Computed values

PBEsol+DMFT run on VHfSb (I4/mmm, No. 139), -0.5% biaxial strain in the (110) plane finished: γ = 4.086 mJ/(mol K²)
PBEsol+DMFT run on NbSi2C3 (I-4m2, No. 119) finished: γ = 8.046 mJ/(mol K²)
PBEsol+DMFT run on Al8Fe4Hf (I4/mmm, No. 139), at 5 GPa finished: γ = 136.1 mJ/(mol K²)
PBEsol+DMFT run on Ni2SnSb (P-6m2) finished: γ = 6.324 mJ/(mol K²)
r²SCAN run on In3Sr2Ba (P4/mmm, No. 123) finished: E_above_hull = 37 meV atom⁻¹, atomisation energy per atom = 2.67 eV/atom, D(EF) = 0.60 per eV per atom, unrenormalised electronic heat capacity coefficient = 8.52 mJ/(mol K²), calculated density = 5.18 g cm⁻³
PBEsol+DMFT run on Rh2SrB2 (Fddd, No. 70) finished: γ = 2.275 mJ/(mol K²)
r²SCAN run on PtMgSr (Pnma, No. 62) finished: Cv(50 K) = 32.4 J/(mol K), Cv(100 K) = 54.9 J/(mol K), Cv(200 K) = 68.4 J/(mol K), Cv(298 K) = 71.7 J/(mol K), Cv(600 K) = 74.1 J/(mol K), Cv(1000 K) = 74.4 J/(mol K)
r²SCAN run on La2ZnAl7 (P4mm) finished: E_above_hull = 3 meV atom⁻¹, atomisation energy per atom = 3.87 eV/atom, D(EF) = 0.47 per eV per atom, unrenormalised electronic heat capacity coefficient = 11.1 mJ/(mol K²), calculated density = 4.25 g cm⁻³
r2SCAN+rVV10 run on SrCuBi (P63/mmc) finished: E_above_hull = 40 meV atom⁻¹, atomisation energy per atom = 3.51 eV/atom, D(EF) = 0.012 per eV per atom, unrenormalised electronic heat capacity coefficient = 0.09 mJ/(mol K²), calculated density = 7.34 g cm⁻³, DFT+SOC formation energy = -0.615 eV/atom
PBEsol+DMFT run on hexagonal iron monogermanide (FeGe) (P6/mmm, No. 191) finished: γ = 49.10 mJ/(mol K²); vs experimental value: FeGe (P213): Sommerfeld coefficient = 10.6 mJ/(mol K²) (at low temperatures, from the heat capacity, on single crystals)
r²SCAN run on Ti5Al2C3 (R-3m) finished: entropy of lattice vibrations at 50 K = 4 J/(mol K), entropy of lattice vibrations at 100 K = 28 J/(mol K), entropy of lattice vibrations at 200 K = 100 J/(mol K), entropy of lattice vibrations at 298 K = 168 J/(mol K), entropy of lattice vibrations at 600 K = 316 J/(mol K), entropy of lattice vibrations at 1000 K = 438 J/(mol K)
PBEsol+DMFT run on C54 titanium disilicide (TiSi2) (Fddd, No. 70) finished: γ = 2.892 mJ/(mol K²); vs experimental value: Sommerfeld coefficient = 3.36 mJ/(mol K²) (from 1.6 to 22 K, from the heat capacity, on a single crystal)